## Na₂Mn₂S₃ (C2/c, monoclinic)
r2SCAN and HSE06 results
low-frequency dielectric constant: 8.0

## PrZn₃ (Pnma, orthorhombic)
DFT (r2SCAN) results
Drude plasma frequency in the a direction: 3.2 eV
ωp (E ∥ b): 3.0 eV
plasma energy along the c axis: 3.4 eV

## WMoSeS₃ (P3m1, trigonal), n-type carriers
r2SCAN with spin–orbit coupling results
remark: The undoped crystal's own electrons and holes change the coefficient by 10 μV/K or more up to 10¹⁸ per cm³ at 900 K, and the second set's often at heavier doping and lower temperature too. Those values hang on the gap, and on giving electrons and holes the same relaxation time. r2SCAN usually makes a gap too narrow. HSE06 gives these bands a gap of 1.08 eV
peak τ-scaled power factor σS²/τ at 300 K under the constraint abs(S) ≥ 100 μV K⁻¹: 4.4 ×10¹⁰ W/(m K² s)
peak τ-scaled power factor σS²/τ at 600 K under the constraint abs(S) ≥ 100 μV K⁻¹: 23 ×10¹⁰ W/(m K² s)

## FeCo3 (Imma)
DFT (r2SCAN) results
number of electrons in occupied 3d states per Fe atom: 6.7
mean energy of the filled iron 3d states measured from the Fermi level: -3.42 eV
number of electrons in occupied 3d states per Co atom: 7.7
mean energy of the filled cobalt 3d states measured from the Fermi level: -3.15 eV

## AgInTeS (I2₁2₁2₁, orthorhombic)
hybrid DFT (HSE06) results
calculated energy band gap: 1.16 eV

## Al₂NP (Cm, monoclinic)
DFT (r2SCAN) results
remark: doubtful: the result may have an error that comes from the set-up or the analysis
d_avg (Al site to first-shell neighbours): 2.015 Å

## SrAu₂ZnAl (I4̄m2, tetragonal)
DFT (r2SCAN) results
dNN(Au–Al): 2.60 Å
dNN(Au–Zn): 2.60 Å
dNN(Sr–Au): 3.38 Å

## Gd₂ZnO₄ (C2/m, monoclinic), neutral vacancy on the O sublattice, site 4i at 0.3 0 0.93, O-rich
DFT (r2SCAN) results
ΔEf without atomic relaxation: 5.35 eV
Δμ_tot: 0.0 Bohr magnetons

## RbKOs2O8 (I-4m2)
DFT (r2SCAN) results
magnitude of CQ(K): 0.852 MHz
maximum potassium nuclear quadrupole resonance (NQR) frequency: 0.426 MHz

## HgZn₄STe₄ (R3m, rhombohedral)
Stillinger-Weber (force field) results
bulk modulus: 60 GPa

## Hf₂Ge (I4/mcm, tetragonal), -0.5% uniaxial strain along [110]
DFT-PBEsol results
minimum optical phonon frequency ω_min at the Γ point (imaginary modes negative): 94.32 cm^-1

## Y₂Fe₃Co (R3̄m, rhombohedral)
DFT (r2SCAN) results
resistivity–mean free path product along the worst axis: 28.4 ×10⁻¹⁶ Ω m²
spin polarization of the current: 51 %

## Hf₉N₁₀H₂ (P1̄, triclinic)
DFT (r2SCAN) results
bulk modulus: 238 GPa

## C26H24Cl2CoN8O10S2 (P-1)
r2SCAN+rVV10 results
volume per atom: 10.2 Å³/atom

## V₀.₇₅Mo₀.₂₅P₄ (C2/c, monoclinic), random mixed crystal
DFT (r2SCAN) results
average V–P nearest-neighbor distance: 2.44 Å
average Mo–P nearest-neighbor distance: 2.44 Å

## ZnAl₂O₄ spinel, -3% biaxial strain in the (110) plane
DFT-PBEsol results
strain energy: 21.95 meV atom⁻¹
average in-plane stress (tensile positive): -12.61 GPa

## zinc-blende GaN, +3% biaxial strain in the (110) plane, other dimensions held
DFT-PBEsol results
strain energy: 26.06 meV atom⁻¹
average in-plane stress (tensile positive): 12.21 GPa

## MgTcCN (R3m, rhombohedral)
hybrid DFT (HSE06) results
calculated energy band gap: 0.85 eV

## SrIn₂SnO₆ (R3̄, rhombohedral)
r2SCAN+rVV10 results
remark: doubtful
directionally averaged hole effective mass (harmonic mean): 2.292 m_0

## TaCuSn (P6₃/mmc, hexagonal)
hybrid DFT (HSE06) results
minimum optical phonon frequency ω_min at the Γ point (imaginary modes negative): 69.17 cm^-1

## GdBO3 (C2/c)
DFT (r2SCAN) results
shear modulus G: 95.2 GPa
Young's modulus of elasticity: 241 GPa
Poisson's ratio: 0.27
density ρ: 6.34 g/cc
bulk modulus B: 169 GPa
elastic anisotropy index Aᵁ: 0.17
experiment: GdBO3 (monoclinic pseudo-vaterite, C2/c): bulk modulus = 170 GPa (nanostructure, 300 K, synchrotron powder XRD in diamond anvil cell)

## TiFeRh₃ZnGa₂ (Pmm2, orthorhombic), double counting: fixed, kelvin: 600
PBEsol+DMFT at 600 K with a fixed double counting, paramagnetic results
DMFT gap in the paramagnetic phase: 0.0 eV
DMFT quasiparticle mass enhancement m*/mb: 1.40
coefficient of the T-linear electronic heat capacity per formula unit in DMFT: 7.1 mJ/(mol K²)
max. long-lived local moment mz (DMFT, PM phase): 0.50 Bohr magnetons
largest single-axis instantaneous local moment from dynamical mean-field theory: 1.84 Bohr magnetons

## Ti4Cr2Ge3C3 (C2/c)
DFT (r2SCAN) results
number of electrons in occupied 3d states per Ti atom: 2.9
mean energy of the filled titanium 3d states measured from the Fermi level: -2.82 eV
number of electrons in occupied 3d states per Cr atom: 5.0
mean energy of the filled chromium 3d states measured from the Fermi level: -2.72 eV
number of electrons in occupied 4s states per Ge atom: 1.4
mean energy of the filled germanium 4s states measured from the Fermi level: -8.96 eV

## BaAuGa₁₁ (C2/m, monoclinic)
DFT (r2SCAN) results
D(EF): 0.34 per eV per atom

## Sr2ScSbO6 (P21/c), Sc vacancy
r2SCAN with HSE06 band edges results
N_unpaired (q = +3): 0.00
N_unpaired (q = +1): 0.00
N_unpaired (q = -2): 1
N_unpaired (q = -3): 0.00

## CdSiS₃ (R3̄, rhombohedral), on the lattice of ZnSiS3
DD-RSH-CAM results
calculated lowest direct band-gap energy E_dir: 2.583 eV

## YCo₂P₂ (P4/nmm, tetragonal), Ru at the Co position (4-fold site), 1 in 16
hybrid DFT (HSE06) results
remark: doubtful: it includes the strain energy of another functional's geometry
substitutional energy: -1.30 eV

## Y₃Mg₅ (Cmmm, orthorhombic)
DFT (r2SCAN) results
ΔEf: -0.09 eV per atom

## C₁₀H₈ClCuN₂S (P1̄, triclinic)
r2SCAN+rVV10 results
principal EFG component Vzz at the Cu site: 3.75 ×10²¹ V/m²
(Vxx − Vyy)/Vzz at the Cu site: 0.64
magnitude of CQ(Cu): 19.9 MHz
maximum copper nuclear quadrupole resonance (NQR) frequency: 10.6 MHz
principal EFG component Vzz at the S site: 19.8 ×10²¹ V/m²
(Vxx − Vyy)/Vzz at the S site: 0.45

## La₂Pd₄SbP₃ (P4̄m2, tetragonal)
hybrid DFT (HSE06) results
calculated energy band gap: 0.00 eV

## TaIrRhIn (I4̄m2, tetragonal)
DFT-PBEsol results
remark: doubtful
intraband plasma frequency ωp (E ∥ ab): 1.748 eV

## wurtsalt ZnZrN2 (P3m1), C on N's site, site 1c at 2/3 1/3 0.19
r2SCAN with HSE06 band edges results
remark: further charges may be stable
zero-phonon line for electron capture in charge state 0: 2.51 eV
reorganisation energy λ for electron capture by a centre of charge 0: 0.51 eV
mean energy of the phonons coupled to electron capture by a center of charge 0: 54 meV
lower-bound estimate of the Huang–Rhys parameter S for electron trapping in charge state 0: 9.6
configuration-coordinate crossing-point barrier for electron capture by the 0 charge state: 1.93 eV
emission peak energy for radiative electron capture in charge state 0: 1.99 eV